crystal	symmetry	case	method	remark	result	experiment
Rh5Ga2Ge	Pbam	-	r2SCAN meta-GGA	-	N_4d(EF) of Rh in states/(eV·Rh atom) 0.65; N_4s(EF) of Ga in states/(eV·Ga atom) 0.017; N_4p(EF) of Ga in states/(eV·Ga atom) 0.046; N_4s(EF) of Ge in states/(eV·Ge atom) 0.014; N_4p(EF) of Ge in states/(eV·Ge atom) 0.089	-
wurtzite zinc telluride	P63mc	(0001) plane strained biaxially by +1.2%	GW (G0W0 from r2SCAN)	-	calculated bandgap 2.44 eV	ZnTe (P63mc): band gap = 2.3 eV (nanostructure, micro-photoluminescence of single nanowires at room temperature)
Cu2TmGe2	I4/mmm	-	r2SCAN meta-GGA	-	ωp 4.7 eV; root-mean-square Fermi velocity 0.85 ×10⁶ m/s; total density of states at EF (spin up + spin down) 0.19 per eV per atom; electron-phonon coupling strength 0.25; transport electron-phonon coupling constant 0.26; phonon energy at 50% of the integrated transport EPC strength λtr 12 meV	-
C22H13BrO3	P-1	-	r2SCAN+rVV10	-	DOS effective mass md* of the conduction band 7.2 m_e; electron effective density of states (Nc) at 300 K 4.9e+20 cm^-3; energy offset of the second conduction band from the first 0.18 eV; mh* 11 m_e; hole DOS effective mass 9.4 m_e; valence band effective density of states Nv at 300 K 7.3e+20 cm^-3	-
SnAuSb2	Cmmm	-	PET-OMat-S (machine-learned potential)	-	E_f -0.04 eV per atom	-
Ag3Cu2Sr	P6/mmm	-	r2SCAN meta-GGA	-	per-atom electron population of the occupied Cu(3d) states 9.9; copper 3d band centre (filled states only, Fermi level at zero) -2.67 eV; per-atom electron population of the occupied Ag(4d) states 9.9; silver 4d band centre (filled states only, Fermi level at zero) -5.16 eV	-
Ruddlesden–Popper TiNdNaO4	P4/nmm	antisite Na on the Nd sublattice (NaNd)	r2SCAN with HSE06 band edges	The perfect crystal gains by a distortion that a defect or a carrier set off in another calculation, so it is probably unstable at 0 K, and these numbers are for the undistorted form	emission linewidth at 300 K for electron capture by the -1 charge state 0.61 eV	-
PdCu14As	Amm2	-	r2SCAN meta-GGA	-	average volume of palladium atoms by Bader partitioning 15.1 Å3; average volume of copper atoms by Bader partitioning 11.5 Å3; average volume of arsenic atoms by Bader partitioning 15.4 Å3	-
CaZnAsO4F	C2/c	p-type carriers	r2SCAN+SOC	-	Seebeck coefficient S at T = 600 K and doping concentration 1e+18 cm⁻³ 804 μV/K; Seebeck coefficient S at T = 600 K and doping concentration 1e+19 cm⁻³ 605 μV/K; Seebeck coefficient S at T = 600 K and doping concentration 1e+20 cm⁻³ 407 μV/K; Seebeck coefficient S at T = 600 K and doping concentration 1e+21 cm⁻³ 210 μV/K	-
Pu2NiRb3O9	P-3m1	-	HSE06 hybrid DFT	-	calculated bandgap 0.48 eV	-
Ca2Pd2Ga3	C2/m	-	r2SCAN meta-GGA	-	per-atom electron population of the occupied Pd(4d) states 9.4; palladium 4d band centre (filled states only, Fermi level at zero) -3.58 eV; per-atom electron population of the occupied Ga(4s) states 1.3; gallium 4s band centre (filled states only, Fermi level at zero) -6.38 eV; per-atom electron population of the occupied Ga(4p) states 2.5; gallium 4p band centre (filled states only, Fermi level at zero) -2.78 eV	-
ScInSnF6	P3	sheet, 2 layers	r2SCAN+rVV10	doubtful	surface electron affinity 4.25 eV	-
CrVO4-type titanium(III) orthophosphate	Cmcm	-	HSE06 hybrid DFT	-	largest magnitude of the magnetisation integrated over one Ti-centred atomic sphere 0.69 μB	-
LuAlGeO5	Pbam	-	r2SCAN meta-GGA	-	modulus of rigidity (G) 111 GPa; modulus of elasticity 282 GPa	-
ZnCr2B	P63/mmc	-	DFT (PBEsol)	-	lowest q = 0 optical phonon frequency ν_opt (minus sign if imaginary) 93.27 1/cm	-
Sc4NiB14	P4/mnc	-	r2SCAN meta-GGA	-	real part ε1 of the complex permittivity for 633 nm light 1.5; Im(ε) at 633 nm 15	-
Ir3Ru2Ti3Si2O20	Cmmm	-	r2SCAN+U	-	K0 272 GPa	-
SrPS4	P-1	-	r2SCAN+rVV10 shifted to the HSE06 gap	-	direct optical absorption onset E_onset at 1 μm⁻¹ 3.53 eV; calculated blueshift of the absorption onset from the bandgap 0.46 eV; linear absorption coefficient (direct transitions, 589 nm) 0.00 per μm	-
GaNi6Co	P4/mmm	-	mBEEF	doubtful: it includes the strain energy of another functional's geometry	E_f -0.18 eV per atom	-
CdRb2CsH5	I4/mcm	Rb vacancy (VRb), chemical potential limit: equilibrium with host decomposition phases	r2SCAN with HSE06 band edges	further charges may be stable	formation energy (EF = Eg/2) 1.45 eV	-
Cs3AgSe2	R-3c	-	HSE06 hybrid DFT	-	calculated bandgap 2.78 eV	-
tetragonal zircon bismuth orthovanadate	I41/amd	p-type carriers	r2SCAN+SOC	-	peak thermoelectric power factor per relaxation time at 300 K 11 ×10¹⁰ W/(m K² s); peak thermoelectric power factor per relaxation time at 600 K 30 ×10¹⁰ W/(m K² s); peak thermoelectric power factor per relaxation time at 900 K 43 ×10¹⁰ W/(m K² s)	-
chalcopyrite copper gallium disulfide	-	n-type carriers	HSE06+SOC	-	Seebeck coefficient S at T = 900 K and doping concentration 1e+18 cm⁻³ -434 μV/K; Seebeck coefficient S at T = 900 K and doping concentration 1e+19 cm⁻³ -243 μV/K; Seebeck coefficient S at T = 900 K and doping concentration 1e+20 cm⁻³ -93 μV/K	-
BiLaSb	Cmcm	-	r2SCAN+D4	-	E_f -0.90 eV per atom	-
Cr2InAs3	Cmc21	-	r2SCAN+rVV10	-	calculated density 6.57 g/cm³; E_compound − E_competing phases 161 meV/atom; cohesive energy (E_coh) 3.45 eV per atom; electronic density of states at the Fermi level N(EF) 0.19 per eV per atom	-
SnNbP2O8	C2/m	-	r2SCAN meta-GGA	-	effective mass of electrons 5.90 m_e	-
Be2GeSiP4	I-4	Ge vacancy (VGe)	HSE06 hybrid DFT	further charges may be stable	(+1/+2) double donor level above the valence band 0.29 eV; (+1/+2) double donor level below the conduction band 1.29 eV; (0/+1) donor level above the valence band 0.79 eV; (0/+1) donor level below the conduction band 0.79 eV	-
SmPbNaO4	P4122	-	HSE06 hybrid DFT	-	calculated density 6.54 g/cm³; E_compound − E_competing phases 91 meV/atom	-
SnCo4Ti	F-43m	-	r2SCAN meta-GGA	-	closest Co–Co contact distance 2.39 Å; distance between the nearest cobalt and tin atoms 2.82 Å; distance between the nearest titanium and cobalt atoms 2.82 Å	-
monoclinic zirconium oxide	P21/c	-	rVV10	-	effective isotropic shear modulus μ 83.7 GPa; effective isotropic Young modulus Y 218 GPa; ν_iso 0.301; elastic tensor component C11 302 GPa; elastic tensor component C12 163 GPa; elastic tensor component C13 89.8 GPa	shear modulus = 96.3 GPa (monoclinic, polycrystal, 298 K), Young's modulus = 240 GPa (monoclinic, ceramic), Poisson's ratio = 0.3 (monoclinic, ceramic)
AuCsBr2Cl6	P1	-	r2SCAN+rVV10	-	E_hull 33 meV/atom; cohesive energy (E_coh) 2.29 eV per atom; calculated density 3.77 g/cm³; formation energy per atom including spin-orbit coupling -0.751 eV per atom	-
tungsten(IV) selenide (WSe2)	P-6m2	-	r2SCAN meta-GGA	-	powder d_eff 3.93 pm/V; maximum SHG coefficient d for parallel pump and harmonic polarizations 5.70 pm/V; Miller's delta 0.004 pm/V	-